Formula	Symmetry	Case	Method	Remark	Result	observed
intermetallic Sr3Mg2In7	R-3m	-	r²SCAN	-	real part ε1 of the complex permittivity for 633 nm light -11; optical dielectric constant (imaginary part, 633 nm) 18	-
K2GeF8	C2/m	-	r²SCAN	-	r2SCAN band gap without spin-orbit coupling 3.69 eV	-
Nb2SiTe4	P21/c	Sb on Te's site, site 4e at 0.44 0.02 0.62, in the growth that favours it most	r2SCAN+rVV10 with HSE06 band edges	-	ΔEf(q = +1) with the Fermi energy at the VBM 1.19 eV; ΔEf(q = 0) with the Fermi energy at the VBM 0.74 eV; ΔEf(q = -1) with the Fermi energy at the VBM 0.80 eV	-
scandium aluminum silicide (ScAlSi)	Cmcm	-	r²SCAN	-	V/N 17.2 Å3/atom	-
P63mc GaN(11-20) on P21 HfZrO4(10-2) [ferroelectric hafnia (210)]	-	-	r2SCAN+rVV10	-	work per unit area to separate the interface into two free surfaces 1.62 J m⁻²; shortest nearest-neighbour distance across the interface 1.90 Å; interface dipole Δ 0.699 eV	-
RbCrIO6	C2	-	r²SCAN	-	elastic stiffness constant C46 -7.6 GPa	-
ordered KMg0.5Zn1.5F6	R-3m	-	HSE	-	theoretical band gap in one spin channel 7.95 eV	-
barium cerium indium sulfide (Ba3CeInS6)	R-3c	-	r2SCAN+rVV10	-	average volume of barium atoms by Bader partitioning 26.4 Å³; average volume of cerium atoms by Bader partitioning 21.3 Å³; average volume of indium atoms by Bader partitioning 14.7 Å³; average volume of sulfur atoms by Bader partitioning 30.6 Å³	-
silver titanium vanadium oxide (AgTiVO5)	C2/c	-	r2SCAN + spin-orbit coupling	The undoped crystal's own electrons and holes change the coefficient by 10 μV/K or more up to 10¹⁸ per cm³ at 900 K, and the second set's often at heavier doping and lower temperature too. Those values hang on the gap, and on giving electrons and holes the same relaxation time. r2SCAN usually makes a gap too narrow. HSE06 gives these bands a gap of 2.74 eV; The holes are so heavy that they may hop rather than move in bands, which the calculation assumes	σ/τ in the direction of maximum conductivity at zero doping and T = 900 K 0.0014 ×10¹⁸ per Ω m s; undoped electrical conductivity over relaxation time along the second principal axis at 900 K 0.00068 ×10¹⁸ per Ω m s; undoped electrical conductivity normalised by relaxation time τ (third principal axis, 900 K) 0.00046 ×10¹⁸ per Ω m s	-
BiGeTe3	P-31m	H interstitial (H(i)), under the most favorable growth conditions for the defect	r2SCAN+rVV10 with HSE06 band edges	-	midgap formation energy 1.58 eV	-
In5P3S3	Pmm2	at 600 K	r2SCAN+rVV10	-	median phonon mean free path for heat conduction 27 nm; median velocity of the phonons responsible for heat conduction 1.8 km s⁻¹; median τph (heat carriers) 14 ps	-
manganese ruthenium rhodium silicide (MnRuRhSi)	F-43m	-	r²SCAN	-	average volume of manganese atoms by Bader partitioning 9.3 Å³; average volume of ruthenium atoms by Bader partitioning 15.8 Å³; average volume of rhodium atoms by Bader partitioning 15.7 Å³; average volume of silicon atoms by Bader partitioning 11.1 Å³	-
SrTe3S6	Cmc21	-	r2SCAN+rVV10	has imaginary modes; without LO-TO splitting	maximum zone-center phonon frequency (no LO-TO splitting) 352 cm-1	-
α-quartz SiO2	-	H interstitial (H(i))	r2SCAN with HSE06 band edges	-	PL band width W(300 K) for hole capture by the -1 state 1.08 eV	-
intermetallic Zr2Pt9Cu	P4/mmm	-	r²SCAN	-	Drude plasma energy ħΩ_p 4.03 eV; vF,rms 3.60 ×10⁵ m/s; interconnect figure of merit ρλ 11.9 ×10⁻¹⁶ Ω m²; lowest Drude plasma frequency 3.46 eV; largest principal plasma frequency 4.29 eV; ρλ along the most favorable axis 10.4 ×10⁻¹⁶ Ω m²	-
Co2B2O5	P-1	-	r2SCAN+U	-	Neel temperature 28 K; mean-field critical temperature 45 K; TCW 16 K; bandwidth of the spin-wave dispersion 12 meV; maximum magnon velocity 1.5 km s⁻¹; lowest spin-wave speed c_min 0.70 km s⁻¹	Néel temperature = 45 K (by magnetisation and heat capacity, on a single crystal)